First-principles data

At the r2SCAN+rVV10 level, GaBiTeCl4 (I-4) shows an atomic volume of 30.6 A^3/atom.
At the MACE-MPA-0+D3(BJ) (machine-learned potential) level, ZrTeSe4 (C2/m) shows an atomic volume of 26.0 A^3/atom.
According to BEEF-vdW, TiRh5 (Cmmm) has an atomic volume of 14.4 A^3/atom.
At the DFT-PBEsol level, GaAl4PAs4 (R3m) shows an atomic volume of 22.3 A^3/atom.
According to r2SCAN+U, YCe2K3O6 (C2/m) has an atomic volume of 17.3 A^3/atom.
According to DFT-HSE06, Fe3GeO4 (I-42m) (at 3 GPa) (remark: not the ground state) has an atomic volume of 12.7 A^3/atom.
At the DFT-r2SCAN level, Ca2MgCu4Ga3 (P-4m2) shows an atomic volume of 18.1 A^3/atom.
At the DFT-r2SCAN level, RuW2 (Cmcm) shows an atomic volume of 15.2 A^3/atom.
According to DFT-r2SCAN, Sr2Pd3Si5 (Ibam) has an atomic volume of 18.3 A^3/atom.
At the HISS level, AlGa2InN2As2 (Pm) (under an applied pressure of 4 GPa) shows an atomic volume of 16.4 A^3/atom.
At the DFT-r2SCAN level, Cu6Ag6Sb4SeS12 (I-43m) shows an atomic volume of 21.3 A^3/atom.
According to DFT (LDA), InSbS3 (C2/m) ((100)-plane biaxial strain: -0.5%) has an atomic volume of 23.1 A^3/atom.
In experiments on Cs2S2 (Immm), the volume is 43.97 Å³/atom (diffraction). According to DFT-r2SCAN, Cs2S2 (Immm) has an atomic volume of 43.1 A^3/atom.
At the DFT-r2SCAN level, Ba2As3O6Br (P21/m) shows an atomic volume of 20.5 A^3/atom.
At the DFT-r2SCAN level, NbCoIrGa (I-4m2) shows an atomic volume of 14.0 A^3/atom.
At the MACE-MPA-0 (machine-learned potential) level, AlGaPt2Zr2 (P-6m2) shows an atomic volume of 17.6 A^3/atom.
At the DFT-r2SCAN level, Be3LaP3 (Pnma) shows an atomic volume of 16.4 A^3/atom.
According to mBEEF, Au3Ta (Pm-3m) has an atomic volume of 17.1 A^3/atom.
At the r2SCAN+rVV10 level, InIBr4 (C2/c) shows an atomic volume of 39.5 A^3/atom.
At the SevenNet-l3i5 (machine-learned potential) level, Zn4AgAu2 (R-3m) shows an atomic volume of 17.5 A^3/atom.
According to DFT-r2SCAN, half-Heusler BiNiSc has an atomic volume of 20.0 A^3/atom.
According to r2SCAN+rVV10, CsMgSbS3 (P21/m) has an atomic volume of 31.0 A^3/atom.
At the DFT-r2SCAN level, HfPb2S4 (Pbam) shows an atomic volume of 25.2 A^3/atom.
According to DFT-r2SCAN, Rh2Ba3O7 (I4/mmm) has an atomic volume of 14.3 A^3/atom.